Laboratory data

- Be2C (Fm-3m, Z = 4, X-ray powder diffraction): cell volume V (measured) 81.92 Å³
- YB4Rh4 (P42/nmc, 18 atoms per cell, diffraction): cell volume V (measured) 208.6 Å³